DFT results

## Rh₃MnSb₄ (P2₁/m)
r2SCAN+rVV10 results
mean atomic volume: 19.8 Å³ per atom

## SnCaSr (Pnma), electron carriers
r2SCAN + SOC results
remark: The undoped crystal's own electrons and holes change the coefficient by 10 μV/K or more up to 10¹⁸ per cm³ at 600 K and up to 10¹⁹ at 900 K, and the second set's often at heavier doping and lower temperature too. Those values hang on the gap, and on giving electrons and holes the same relaxation time. r2SCAN usually makes a gap too narrow. HSE06 gives these bands a gap of 0.64 eV
highest power factor normalised by the relaxation time at 300 K with a Seebeck coefficient of magnitude no less than 100 microvolts per K: 3.5 ×10¹⁰ W/(m K² s)
highest power factor normalised by the relaxation time at 600 K with a Seebeck coefficient of magnitude no less than 100 microvolts per K: 26 ×10¹⁰ W/(m K² s)

## Zn₂MgS₃ (Cmc2₁)
derived from first-order quasi-harmonic phonons in HSE06 (with r2SCAN's k-mesh correction) results
absolute difference between the HSE06 mean linear thermal expansion coefficient at 300 K and 17 × 10⁻⁶/K: 10.47 ppm/°C

## MoSr₂O₄ (Immm)
HSE06 results
theoretical VBM–CBM gap: 0.00 eV
experiment: MoSr2O4 (I4/mmm): band gap = 0 eV (a metal, no gap)

## ordered Ga₀.₂₅Al₀.₇₅N (P4̄3m), magnesium on the aluminum site (MgAl), in the growth environment that most promotes this defect
r2SCAN with HSE06 band edges results
remark: further charges may be stable
E_f(q = 0, EF = E_VBM): 2.20 eV
E_f(q = -1, EF = E_VBM): 3.32 eV

## Mn₂SiF₈ (C2/m)
r2SCAN+U results
Curie–Weiss θ: -20 K

## 2H-barium nickelate, (112̄0) biaxial strain, ε = +2%
PBEsol results
remark: doubtful
effective mass of electrons: 1.30 m_0

## PbSnO3 (R-3), at 6 GPa
PBEsol results
frequency of the lowest Γ-point optical mode (negative values denote imaginary frequencies): 88.68 cm⁻¹
orientationally averaged electronic relative permittivity εr,∞: 5.584
static refractive index n(0) averaged over directions: 2.363
linear birefringence (e-ray index minus o-ray index): 0.001

## AlB2-type chromium diboride (P6/mmm)
PBEsol results
mean atomic volume: 7.4 Å³ per atom
experiment: volume = 7.82 Å³/atom (diffraction)

## HgRb₂Br₃Cl (Cm)
PBEsol results
remark: doubtful: two programs disagree under PBEsol
mh* (harmonic average over directions): 1.488 m_0

## interface of AlAs₀.₄₃₇₅P₀.₅₆₂₅ with aluminum arsenide, coherently strained to (110)-oriented GaAs
HSE06 + SOC results
conduction band offset of AlAs with respect to AlAs₀.₄₃₇₅P₀.₅₆₂₅: 0.175 eV
valence band offset of AlAs₀.₄₃₇₅P₀.₅₆₂₅ with respect to AlAs: -0.195 eV
theoretical energy gap of AlAs₀.₄₃₇₅P₀.₅₆₂₅: 1.989 eV
theoretical energy gap of AlAs: 1.969 eV

## AlAgTeSe (I2₁2₁2₁)
r2SCAN+rVV10 results
G: 16.0 GPa
elastic modulus: 43.6 GPa
Poisson coefficient: 0.36
ρ_calc: 5.22 g cm⁻³
K: 53.2 GPa
elastic anisotropy index Aᵁ: 0.71

## MgNaSb (P4/nmm), +2% uniaxial deformation along [110]
LAK results
effective mass of electrons: 0.40 m_0

## NbMgO₄ (P1̄)
DD-RSH-CAM results
bandgap calculated with the DD-RSH-CAM functional: 6.24 eV

## ZnPt₃Ag₂ (P4/mmm)
WC results
electronic DOS in a window of about ±0.2 eV centered on the Fermi energy: 0.438 states/eV per atom

## PtY₃Na₃O₈ (R3̄m)
r2SCAN results
mean atomic volume: 14.0 Å³ per atom

## 3C-silicon carbide (F4̄3m), pair made of hydrogen at an interstitial site and hydrogen at an interstitial site (Hᵢ–Hᵢ)
HSE06 results
remark: shallow levels aren't counted
highest thermodynamically stable charge state: 2 e
most negative stable charge state: 0 e

## palladium sulfide (001) covered by chromium antimonide (101̄1)
r2SCAN+rVV10 with HSE06 band edges results
remark: this method failed a lab check: a barrier's change between two metals on one substrate
n-type Schottky barrier height: -0.137 eV
p-type Schottky barrier height: 1.02 eV

## WUB₄ (Cmmm)
r2SCAN results
U 6d PDOS at EF (states/eV/U atom): 0.19
U 5f PDOS at EF (states/eV/U atom): 1.28
W 5d PDOS at EF (states/eV/W atom): 0.54
B 2p PDOS at EF (states/eV/B atom): 0.052

## TlEuMo2O8 (P4/nnc)
HSE06 results
theoretical smallest direct band-gap energy Eg,dir: 2.94 eV

## Al₂CuRh (Cmme)
r2SCAN results
DOS(EF): 0.081 per eV per atom

## Np₂CrBa₃O₉ (P3̄m1)
r2SCAN results
n-type DOS effective mass: 6.4 m_0
effective density of states at the conduction band edge at 300 K: 4.1e+20 cm^-3
gap to the next-higher conduction band in the same spin channel: 0.00 eV
energy separation to the opposite-spin conduction band minimum: 0.45 eV
mh: 5.8 m_0
valence band DOS mass: 3.6 m_0

## NbAg₃S₄ (P4̄3m), chlorine on the sulfur site (ClS)
r2SCAN+rVV10 with HSE06 band edges results
unpaired-electron count n_unp at a net charge of +1: 0.00
unpaired-electron count n_unp at a net charge of 0: 1
unpaired-electron count n_unp at a net charge of -1: 0.00

## Fm-3m NiSi2(110) on Cmce BaB2Se6(001)
r2SCAN+rVV10 results
remark: this method failed a lab check: work of separation
W_sep: 0.61 J m-2

## Pd0.254Ag0.746 (Fm-3m), random alloy
r2SCAN results
mixing enthalpy ΔH_mix: -60.0 meV/atom
regular-solution interaction parameter: -0.317 eV per shared site
total spin moment per atom: 0.00 μB/atom
ρ_calc: 10.76 g cm⁻³
departure of the cell volume from Vegard's law (positive if larger): -0.6 %

## ZrWSSe3 (P3m1)
rVV10 results
mean atomic volume: 22.8 Å³ per atom

## Sc₄La₂Ge₃O₂ (I4/mmm)
r2SCAN results
net magnetic moment μ: 0.14 μB/atom

## CoCuGeS₄ (Imma)
r2SCAN results
r2SCAN gap without SOC: 0.50 eV

## La₈Si₅Sb (I4̄)
r2SCAN results
color coordinate L*: 72
CIE a*: 0.00
color parameter b*: -1
CIELAB chroma C*: 1

## MnCaSrTe₃ (Cmcm)
r2SCAN+rVV10 and PBEsol+U results
frequency of the strongest IR mode: 164 cm⁻¹
intensity of the strongest infrared line: 285 km/mol
total IR intensity: 1038 km/mol
highest LO frequency of the IR-active modes: 226 cm⁻¹

## SrPtSb (P63/mmc)
PET-OMAD-S (machine-learned potential) results
mean atomic volume: 26.4 Å³ per atom

## MoGd₂O₆ (C2/c)
r2SCAN+U+rVV10 results
heat of formation: -3.12 eV per atom